Simulation summary

## La6Mg23C (lanthanum magnesium carbide) (Fm-3m)
DFT (r2SCAN) results
volume: 25.6 Å³ per atom
measured: volume = 26.03 Å³/atom (298 K, diffraction)

## Y2ZnSi (yttrium zinc silicide) (Amm2)
PET-MAD-S 1.6 (machine-learned potential) results
volume: 23.2 Å³ per atom

## Pt-Ni compound PtNi (R-3m), spins alternating (0001) planes
DFT (PBEsol) results
volume: 12.9 Å³ per atom

## Ba-Ca-Mg compound Ba2CaMg2 (P21/m)
DFT (r2SCAN) results
volume: 42.9 Å³ per atom

## Nb-Au-In compound NbAuIn2 (P4/mmm)
OFR2 results
volume: 18.9 Å³ per atom

## Sr4RhAu (Pmmn), 2 + 2 superlattice
PET-OMat-S (machine-learned potential) results
volume: 35.4 Å³ per atom

## BiGaO2 (bismuth gallium oxide) (P21/c)
r2SCAN+rVV10 results
volume: 17.0 Å³ per atom

## Rb2MgAuAs (rubidium magnesium gold arsenide) (Cmcm)
DFT (r2SCAN) results
volume: 31.6 Å³ per atom

## Na2SrSnBr6 (sodium strontium tin bromide) (R3)
DFT (PBEsol) results
volume: 32.5 Å³ per atom

## Ba4SrN2S2 (C2/m)
DFT (PBEsol) results
volume: 27.8 Å³ per atom

## CuInS2 (copper indium sulfide) (P3m1)
DFT (r2SCAN) results
volume: 21.3 Å³ per atom
measured: CuInS2 (I-42d): volume = 21.20 Å³/atom (diffraction)

## Pd3PtGa (Pnma)
DFT (r2SCAN) results
volume: 14.8 Å³ per atom

## HP1-SiS2 (P21/c)
rVV10 results
volume: 23.1 Å³ per atom
measured: SiS2 (I-42d): volume = 21.34 Å³/atom (diffraction)

## SnPb2Se3 (tin lead selenide) (P-3m1)
SevenNet-l3i5 (machine-learned potential) results
volume: 29.4 Å³ per atom

## Rb9Pt2C4I5 (C2/m)
r2SCAN+rVV10 results
volume: 38.7 Å³ per atom

## Cd-Bi compound CdBi2 (Pnnm)
r2SCAN+rVV10 results
volume: 30.5 Å³ per atom

## SnSTe (P63mc)
DFT-LDA results
volume: 24.7 Å³ per atom

## elpasolite Cs2NaInBr6
HSEsol results
volume: 33.8 Å³ per atom

## Sr-Ca-Pd compound SrCa2Pd (Pnma)
DFT (r2SCAN) results
volume: 33.8 Å³ per atom

## InAl3P2Sb2 (P-4m2)
mBEEF results
volume: 26.0 Å³ per atom

## Sr2Pd6CuSi (strontium palladium copper silicide) (C2/m)
DFT (r2SCAN) results
volume: 19.9 Å³ per atom

## Ti5NiN (titanium nickel nitride) (Cmc21)
DFT (r2SCAN) results
volume: 14.2 Å³ per atom

## RbHgCl3 (C2/m)
r2SCAN+rVV10 results
volume: 30.4 Å³ per atom

## 1T-PtS2
HSE06+D3(BJ) results
volume: 17.0 Å³ per atom
measured: volume = 18.26 Å³/atom (diffraction)

## YHf5N6 (yttrium hafnium nitride) (C2/m)
DFT (r2SCAN) results
volume: 12.0 Å³ per atom

## Zn2VO(PO4)2 (I4cm)
r2SCAN+U results
volume: 12.9 Å³ per atom
measured: volume = 12.85 Å³/atom (293 K, diffraction)

## C9H8BrNO2 (P-1), at 2 GPa
r2SCAN+D4 results
volume: 9.2 Å³ per atom
measured: C9H8BrNO2 (P-1) at ambient pressure: volume = 11.08 Å³/atom (296 K, diffraction)

## Y-Mn-In compound YMn6In6 (Imm2)
DFT (r2SCAN) results
volume: 19.6 Å³ per atom

## Ta-Nb-Mo compound Ta3NbMo2 (I4/mmm), +0.5% biaxial strain in the (001) plane
MACE-MPA-0 (machine-learned potential) results
volume: 17.4 Å³ per atom

## La-Co-In compound La3Co2In4 (P-6)
DFT (r2SCAN) results
volume: 24.7 Å³ per atom

## Cr-Pd compound CrPd2 (P21/m), -1.2% biaxial strain in the (001) plane
DFT (PBEsol) results
volume: 13.9 Å³ per atom

## CuAl2O4 (copper aluminum oxide) (I41/amd)
DFT (r2SCAN) results
volume: 9.3 Å³ per atom
measured: CuAl2O4 (Fd-3m): volume = 9.33 Å³/atom (diffraction)